formula & symmetry & case & method & computed electronic band gap [eV] & lab value \\
\hline
Cr2TiTe4 & Cm, #8 & - & HSE06 & 0.0 & - \\
Mn2ScTaO6 & P21/c, #14 & - & HSE06 & 4.3 & - \\
BeZn2CdSe4 & P-42m, #111 & at the lattice parameters of BeZn2CdS4 & HSEsol & 2.9 & - \\
ordered AgI0.25Br0.75 & I-42m, #121 & - & HSE06 & 2.4 & AgI0.25Br0.75 (alloy, Fm-3m): band gap 2.45 eV (4.2 K, analysis of the indirect optical absorption edge) \\
CSi5 & R32, #155 & - & HSE06 & 0.9 & - \\
CaMg2CdSe4 & Fmmm, #69 & - & LDA & 1.1 & - \\
Th4Si2AsSe & I4/mmm & - & r²SCAN+rVV10 & 0.0 & - \\
GeF3 & R-3 & - & HSE06 & 5.8 & - \\
RbCeIn2Br6 & R3, #146 & - & HSE06 & 3.8 & - \\
Sc2TaNbO8 & Pnc2, #30 & +2.4% (001) biaxial strain & PBEsol & 2.8 & - \\
CdGaPS & Pca21 & - & HSE06 & 2.3 & - \\
BaNiZrS3 & Cmcm, #63 & - & HSE06 & 0.3 & - \\
Hf3MoW2N6 & R32, #155 & - & BEEF-vdW & 0.0 & - \\
Ba3Te2O9 & P63/mmc, #194 & - & GW (G₀W₀@r²SCAN) & 5.3 & - \\
Fe5SiAs & P4/mmm & -3% biaxial strain in the (001) plane & HSE06 & 0.0 & - \\
BiCoTeO6 & P-31c, #163 & - & HSE06 & 3.2 & - \\